DFT results

aluminum oxide bromide (space group Pca2₁, no. 29) by r²SCAN+SOC -> r2SCAN gap with the coupling 3.66 eV
AcO₆TlU (space group P3̄1c, no. 163) by r²SCAN+SOC -> r2SCAN gap with the coupling 1.92 eV
TiCoBi (space group F-43m) by r²SCAN+SOC -> r2SCAN gap with the coupling 0.97 eV
Al₅La₂O₂₄Sr₆Ta₃ (space group R3̄m, no. 166) by r²SCAN+SOC -> r2SCAN gap with the coupling 3.94 eV
CZGeSe (space group I4̄, no. 82) by r²SCAN+SOC -> r2SCAN gap with the coupling 0.28 eV; vs observed: band gap 1.38 eV (powder, diffuse reflectance)
AlCa₃P₃ (space group P1̄, no. 2) by r²SCAN+SOC -> r2SCAN gap with the coupling 1.96 eV
CsCO2F (space group P21/m) by r²SCAN+SOC -> r2SCAN gap with the coupling 5.71 eV
Mg7SCl12 (space group R-3) by r²SCAN+SOC -> r2SCAN gap with the coupling 5.68 eV